Computed values

Calculations on scandium(III) selenide (Sc2Se3) (space group R-3c) with GGA-PBEsol yield a lowest zone-center optical phonon frequency (negative if imaginary) of 71.96 1/cm, a mean coefficient of linear thermal expansion at T = 300 K of 8.777 ppm/°C, an average Grüneisen parameter at 300 K of 1.125, a Cp at 300 K of 119.10 J/(mol K) and a standard entropy at 298.15 K of 176.05 J/(mol K).

Calculations on Hf3SnO8 (space group P-43m) with GGA-PBEsol yield a lowest zone-center optical phonon frequency (negative if imaginary) of 115.2 1/cm, a mean coefficient of linear thermal expansion at T = 300 K of 7.265 ppm/°C, an average Grüneisen parameter at 300 K of 1.802, a Cp at 300 K of 229.8 J/(mol K) and a standard entropy at 298.15 K of 233.3 J/(mol K). In the lab, Hf3SnO8 (alloy, Pbcn) shows a linear thermal expansion coefficient of 4 10⁻⁶/K (303 to 1073 K, approximate mean over 30 to 800 degC).

With PET-OMAD-S (machine-learned potential), we obtain for HfSiC2 (space group P6_3mc) a lowest zone-center optical phonon frequency (negative if imaginary) of 46.01 1/cm, a mean coefficient of linear thermal expansion at T = 300 K of 4.179 ppm/°C, a basal-plane linear expansion coefficient α⊥ at 300 K of 8.532 ppm/°C, an αc at 300 K of -4.527 ppm/°C, an average Grüneisen parameter at 300 K of 0.943 and a Cp at 300 K of 69.92 J/(mol K).

With GGA-PBEsol, we obtain for ZrHf2B6 (space group P6/mmm) a lowest zone-center optical phonon frequency (negative if imaginary) of 181.3 1/cm, a mean coefficient of linear thermal expansion at T = 300 K of 4.711 ppm/°C, an average Grüneisen parameter at 300 K of 1.364, a Cp at 300 K of 144.72 J/(mol K) and a standard entropy at 298.15 K of 117.72 J/(mol K).

With r²SCAN, we obtain for Al4PAs3 (space group P-4m2) a lowest zone-center optical phonon frequency (negative if imaginary) of 90.27 1/cm, a mean coefficient of linear thermal expansion at T = 300 K of 4.159 ppm/°C, an average Grüneisen parameter at 300 K of 0.619, a Cp at 300 K of 173.12 J/(mol K) and a standard entropy at 298.15 K of 198.80 J/(mol K).

Calculations on YZrB4 (space group P6/mmm) with GGA-PBEsol yield a lowest zone-center optical phonon frequency (negative if imaginary) of 196.8 1/cm, a mean coefficient of linear thermal expansion at T = 300 K of 5.293 ppm/°C, a basal-plane linear expansion coefficient α⊥ at 300 K of 4.546 ppm/°C, an αc at 300 K of 6.785 ppm/°C, an average Grüneisen parameter at 300 K of 1.278 and a Cp at 300 K of 102.30 J/(mol K).

Calculations on magnesium zirconate (MgZrO3) (space group R3c) with GGA-PBEsol yield a lowest zone-center optical phonon frequency (negative if imaginary) of 195.0 1/cm, a mean coefficient of linear thermal expansion at T = 300 K of 7.739 ppm/°C, an average Grüneisen parameter at 300 K of 1.305, a Cp at 300 K of 96.45 J/(mol K) and a standard entropy at 298.15 K of 84.30 J/(mol K).

With GGA-PBEsol, we obtain for AuCd (space group R-3m) a lowest zone-center optical phonon frequency (negative if imaginary) of 70.80 1/cm, a mean coefficient of linear thermal expansion at T = 300 K of 21.85 ppm/°C, a basal-plane linear expansion coefficient α⊥ at 300 K of 28.19 ppm/°C, an αc at 300 K of 9.161 ppm/°C, an average Grüneisen parameter at 300 K of 3.407 and a Cp at 300 K of 52.74 J/(mol K). When AuCd (phase not stated) is measured, the linear thermal expansion coefficient is 18.9 10⁻⁶/K (293 K).

With r²SCAN, we obtain for chalcopyrite copper gallium selenide (CuGaSe2) (P = 0.5 GPa) a lowest zone-center optical phonon frequency (negative if imaginary) of 62.84 1/cm, a mean coefficient of linear thermal expansion at T = 300 K of 8.412 ppm/°C, an average Grüneisen parameter at 300 K of 0.994, a Cp at 300 K of 95.08 J/(mol K) and a standard entropy at 298.15 K of 143.76 J/(mol K). Measurements on CuGaSe2 (I-42d) at ambient pressure find a linear thermal expansion coefficient of 13.1 10⁻⁶/K (in the basal plane, 295 K).

With r²SCAN, we obtain for InSiCN (space group P3m1) a lowest zone-center optical phonon frequency (negative if imaginary) of 164.3 1/cm, a mean coefficient of linear thermal expansion at T = 300 K of 3.397 ppm/°C, a basal-plane linear expansion coefficient α⊥ at 300 K of 3.841 ppm/°C, an αc at 300 K of 2.508 ppm/°C, an average Grüneisen parameter at 300 K of 0.816 and a Cp at 300 K of 66.36 J/(mol K).

Calculations on Al5P4As (space group I-4m2) with r²SCAN yield a lowest zone-center optical phonon frequency (negative if imaginary) of 92.54 1/cm, a mean coefficient of linear thermal expansion at T = 300 K of 3.127 ppm/°C, an average Grüneisen parameter at 300 K of 0.502, a Cp at 300 K of 207.7 J/(mol K) and a standard entropy at 298.15 K of 221.1 J/(mol K).

Calculations on Sr2Pb (space group Fm-3m) with GGA-PBEsol yield a lowest zone-center optical phonon frequency (negative if imaginary) of 87.80 1/cm, a mean coefficient of linear thermal expansion at T = 300 K of 16.33 ppm/°C, an average Grüneisen parameter at 300 K of 1.268, a Cp at 300 K of 75.21 J/(mol K) and a standard entropy at 298.15 K of 151.56 J/(mol K).

With GGA-PBEsol, we obtain for CaF2 (space group Pnma) a lowest zone-center optical phonon frequency (negative if imaginary) of 85.02 1/cm, a mean coefficient of linear thermal expansion at T = 300 K of 20.06 ppm/°C, an average Grüneisen parameter at 300 K of 1.565, a Cp at 300 K of 67.62 J/(mol K) and a standard entropy at 298.15 K of 72.84 J/(mol K). In experiments on CaF2 (Fm-3m), the linear thermal expansion coefficient is 19 10⁻⁶/K (293 K) and the heat capacity is 16 cal/(mol K) (273 to 303 K, average over range). In experiments on CaF2 (fluorite, Fm-3m), the Grüneisen parameter is 1.679 (295.5 K) and the standard entropy is 68.87 J/(mol K) (298.15 K).

Calculations on AlIn2N3 (space group Imm2) with GGA-PBEsol yield a lowest zone-center optical phonon frequency (negative if imaginary) of 107.7 1/cm, a mean coefficient of linear thermal expansion at T = 300 K of 3.664 ppm/°C, an average Grüneisen parameter at 300 K of 0.764, a Cp at 300 K of 109.92 J/(mol K) and a standard entropy at 298.15 K of 111.84 J/(mol K).

With GGA-PBEsol, we obtain for In2SnS (space group I-42d) a lowest zone-center optical phonon frequency (negative if imaginary) of 36.41 1/cm, a mean coefficient of linear thermal expansion at T = 300 K of 5.743 ppm/°C, an average Grüneisen parameter at 300 K of 0.562, a Cp at 300 K of 95.88 J/(mol K) and a standard entropy at 298.15 K of 169.56 J/(mol K).

With PET-OMAD-S (machine-learned potential), we obtain for InAl5As6 (space group R3) a lowest zone-center optical phonon frequency (negative if imaginary) of 56.89 1/cm, a mean coefficient of linear thermal expansion at T = 300 K of 4.725 ppm/°C, an average Grüneisen parameter at 300 K of 0.586, a Cp at 300 K of 270.0 J/(mol K) and a standard entropy at 298.15 K of 361.2 J/(mol K).